Computed values

| crystal | symmetry | system | theory | atomic volume [Å3/atom] | measured |
|---|---|---|---|---|---|
| Eu3Zn6AsP5 | P31m | - | PBEsol | 19.1 | - |
| Pt7Ga3 | C2/m | - | PBE | 15.4 | - |
| CdPbBi2 | P4/mmm | - | r2SCAN+rVV10 | 28.9 | - |
| CaMoO3 | Pnma | - | r2SCAN+U | 12.0 | volume 11.84 Å³/atom (diffraction) |
| KNaSnSb2 | I-4m2 | - | r2SCAN+rVV10 | 32.3 | - |
| cubic Laves phase LaRh2 | - | - | PBE | 19.1 | volume 18.63 Å³/atom (diffraction) |
| LaNiSbH2 | P6_3/mmc | - | r2SCAN | 14.7 | - |
| B2 TiRu | - | - | PBEsol | 14.1 | volume 14.47 Å³/atom (diffraction) |
| KCoFeS2 | I-4m2 | no spin | r2SCAN | 16.8 | - |
| Al2CO | Pmc2_1 | - | r2SCAN | 11.1 | - |
| CaAlTaO5 | C2/c | - | HSE06 | 12.7 | CaAlTaO5 (P21/c): volume 12.47 Å³/atom (170 K, diffraction) |
| rock salt CaS | Fm-3m | -1.2% uniaxial strain along [001] | PBE+D3(BJ) | 22.1 | unstrained CaS (Fm-3m): volume 23.03 Å³/atom (diffraction) |
| 2H-CuInO2 | - | - | PBE+D2 | 13.9 | CuInO2 (R-3m): volume 13.60 Å³/atom (diffraction) |
| SiSn | P63mc | - | r2SCAN | 27.2 | - |
| Al2PSb | P3m1 | -1.5% biaxial strain in the (0001) plane | PBEsol | 24.0 | - |
| LiBe3AlS5 | P1 | - | r2SCAN | 16.3 | - |